Calculated properties

double perovskite strontium aluminum niobate, under uniaxial strain of +4.5% in the [111] direction by r2SCAN -> a-axis lattice constant 7.859 Å, calculated density 5.362 g/cm³, average nearest-neighbour interatomic distance 2.099 Å, shortest bond length from Sr to its first coordination sphere 2.728 Å, distance from strontium to the furthest atom in its first coordination sphere 2.857 Å, avg. transverse strain ε$_T$ -0.917 %; vs observed: unstrained Sr2AlNbO6 (Fm-3m): a = 7.779 Å (295 K, X-ray powder diffraction)
NbMoSe$_4$ (R3m), P = 2 GPa by r2SCAN+D3(BJ) -> a-axis lattice constant 3.360 Å, length of lattice vector c 74.56 Å, calculated density 6.897 g/cm³, average nearest-neighbour interatomic distance 2.551 Å, shortest bond length from Se to its first coordination sphere 2.532 Å, distance from selenium to the furthest atom in its first coordination sphere 2.574 Å
fluorite-type AuGa$_2$ by vdW-DF3-opt2 -> a-axis lattice constant 6.174 Å; vs observed: a = 6.063 Å (fluorite)
Sn$_2$PbSi$_5$ (P$\bar{4}$2m) by r2SCAN -> a-axis lattice constant 5.917 Å, length of lattice vector c 5.891 Å, calculated density 4.711 g/cm³, average nearest-neighbour interatomic distance 2.487 Å, shortest bond length from Sn to its first coordination sphere 2.596 Å, distance from tin to the furthest atom in its first coordination sphere 2.596 Å